- CaMg2Ga2N4 (Cm), electrons: r2SCAN with spin–orbit coupling highest power factor over relaxation time (300 K) 1.9 ×10¹⁰ W/(m K² s), highest power factor over relaxation time (600 K) 5.3 ×10¹⁰ W/(m K² s), highest power factor over relaxation time (900 K) 9.4 ×10¹⁰ W/(m K² s)
- orthorhombic Ge2K3NaSi2 (No. 62): DFT (r2SCAN) volume 31.5 Å³/atom
- cubic LaPt4Sn12 intermetallic (No. 204): DFT (r2SCAN) colour CIELAB (L*) 81, colour CIELAB (a*) -3, colour CIELAB (b*) -2, colour CIELAB (C*) 4
- RbH2PO3 (P21/c), O vacancy, site 4e at 0.33 0.13 0.76: r2SCAN with HSE06 band edges (remark: further charges may be stable) transition level above valence band (+2/0) 2.94 eV, transition level below conduction band (+2/0) 5.16 eV
- Ho5SbTe5 (C2/m): r2SCAN+rVV10 volume 30.5 Å³/atom
- monoclinic mercury cadmium sulfide (HgCd2S3) (No. 9), (101) face: DFT (r2SCAN) surface energy 0.39 J/m2
- perovskite GaO3Y (No. 62), N-on-O substitution, crystallographic site 8d, x/a = 0.2, y/b = 0.55, z/c = 0.7: r2SCAN with HSE06 band edges zero phonon line (electron capture at charge 0) 3.43 eV
- rhombohedral strontium rhodium germanide (Sr2Rh3Ge) (No. 166): DFT (r2SCAN) colour CIELAB (L*) 81, colour CIELAB (a*) -2, colour CIELAB (b*) 6, colour CIELAB (C*) 6
- K2Sn2Se5 (C2/c): DD-r2SCANH with spin-orbit coupling excess of the least direct gap over the band gap by DD-r2SCANH 0.13 eV
- orthorhombic iron phosphate (No. 20): DFT (r2SCAN) magnetic moment 0.00 μB/atom
- aluminum nitride, Mg-H pair (Mg_Al–H_i): hybrid DFT (HSE06) binding energy (positive if they attract) (Fermi level at the valence band's top) 0.59 eV, binding energy (positive if they attract) (Fermi level at mid-gap) 1.15 eV, binding energy (positive if they attract) (Fermi level at the conduction band's bottom) -0.41 eV, binding energy (positive if they attract) (between neutral defects) 4.54 eV
- A15 GeV3, [001], [110] shear strain component = +3.6%: SevenNet-0 (machine-learned potential) energy relative to the unstrained cell 2.925 meV/atom, shear stress 1.917 GPa
- alpha-Sr2CrO4 (I4/mmm): DFT (r2SCAN) Neel temperature 82 K, mean field temperature 203 K, Curie Weiss temperature -221 K, magnon bandwidth 55 meV, fastest magnon speed 22 km/s [lab value: Néel temperature = 112 K (roughly, by magnetisation, on a polycrystal)]
- antiperovskite AlCGd3: DFT (r2SCAN) plasma frequency 0.46 eV, rms Fermi velocity 2.01 ×10⁵ m/s, resistivity times mean free path 528 ×10⁻¹⁶ Ω m²
- trigonal potassium lithium copper fluoride (K3Li2CuF8) (No. 164): r2SCAN shifted to the HSE06 gap refractive index at 589 nm (across c) 1.69, refractive index at 589 nm (along c) 1.80
- marcasite-type ruthenium diarsenide: r2SCAN with spin–orbit coupling r2SCAN gap with the coupling 0.58 eV [lab value: optical gap = 0.8 eV (300 K, direct, approximate)]